ZrPt9In2 (P4/mmm) by DFT (r2SCAN) -> atomic volume 16.2 Å³ per atom
CsTl2CuBr5 (I4/mcm) by r2SCAN+rVV10 -> atomic volume 31.6 Å³ per atom
TlNiP3O9 (R3) by r2SCAN+U -> atomic volume 15.3 Å³ per atom
Au2SbSe3 (C2/c) by r2SCAN+rVV10 -> atomic volume 26.7 Å³ per atom
wolfram (W) (P63/mmc) by hybrid DFT (HSE06) -> atomic volume 16.2 Å³ per atom; vs observed: W (Im-3m): volume 15.85 Å³/atom (diffraction)
ordered In0.5Ga0.5O (Ima2) by DFT (r2SCAN) -> atomic volume 14.7 Å³ per atom
aluminium monotelluride (AlTe) (R-3m) by rVV10 -> atomic volume 32.2 Å³ per atom
ZrGe2N4 (P21/m) by DFT (r2SCAN) -> atomic volume 12.9 Å³ per atom
Zr2S (P63/mmc) by HSEsol -> atomic volume 19.7 Å³ per atom
Rb2TeBr2Cl2I2 (C2/m) by DFT-PBEsol -> atomic volume 35.7 Å³ per atom
silver orthovanadate (Ag3VO4) (Imm2) by SG4 -> atomic volume 14.2 Å³ per atom; vs observed: Ag3VO4 (C2/c): volume 14.58 Å³/atom (100 K, diffraction)
FeRhSi2 (P4/mmm) by mBEEF -> atomic volume 11.6 Å³ per atom
BaCdS2 (Pnma) by r2SCANh -> atomic volume 27.3 Å³ per atom; vs observed: volume 26.38 Å³/atom (diffraction)
NaBi(CO3)2 (Pmc21) by DFT (r2SCAN) -> atomic volume 11.8 Å³ per atom
nickeline (nickel monoarsenide) (P63/mmc) by r2SCAN+rVV10 -> atomic volume 13.9 Å³ per atom; vs observed: volume 14.07 Å³/atom (diffraction)
ordered Rb0.5Li0.5InF3 (R3m) by r2SCAN+rVV10 -> atomic volume 14.4 Å³ per atom
Ag3In4 (P-3) by DFT (r2SCAN) -> atomic volume 22.0 Å³ per atom
YBiO3 (R-3), pressure: 2 GPa by DFT (r2SCAN) -> atomic volume 15.1 Å³ per atom
europium diselenide (EuSe2) (Immm) by MACE-MPA-0 (machine-learned potential) -> atomic volume 28.1 Å³ per atom
ordered CuIn0.5Al0.5STe0.5Se0.5 (P1), (3,3) superlattice by DFT-PBEsol -> atomic volume 22.1 Å³ per atom
Pb2(OH)2BrCl (Cm) by DFT (r2SCAN) -> atomic volume 18.6 Å³ per atom
In3AlSb4 (Pmm2) by DFT (r2SCAN) -> atomic volume 33.6 Å³ per atom
Al3P2As (I-4m2), +2% biaxial strain parallel to (001) by PET-OMAD-S+D3(BJ) (machine-learned potential) -> atomic volume 21.0 Å³ per atom
BiCoMnO5 (Pbam) by r2SCAN+U -> atomic volume 11.4 Å³ per atom
InTaF6 (R-3m) by DFT (r2SCAN) -> atomic volume 16.9 Å³ per atom
molybdenum monophosphide (MoP) (P-6m2), [1-100] axis strained uniaxially by +2.4% by DFT (LDA) -> atomic volume 14.1 Å³ per atom; vs observed: unstrained MoP (P-6m2): volume 14.35 Å³/atom (diffraction)
Zr3S2Se2Te2 (P-3m1), -2% biaxial strain in the (0001) plane by r2SCAN+D3(BJ) -> atomic volume 25.5 Å³ per atom
Al2SbP (P-4m2) by DFT (r2SCAN) -> atomic volume 24.7 Å³ per atom
Cs2KAt3 (P-3m1) by r2SCAN+rVV10 -> atomic volume 55.1 Å³ per atom
Ti5TaSb2 (P-4m2), +2% uniaxial strain along [001] by DFT (r2SCAN) -> atomic volume 17.9 Å³ per atom
Hf2ZrN2 (R3m) by DFT-PBEsol -> atomic volume 13.8 Å³ per atom
NiPS (Pmn21) by DFT (r2SCAN) -> atomic volume 14.6 Å³ per atom; vs observed: NiPS (P213): volume 14.16 Å³/atom (diffraction)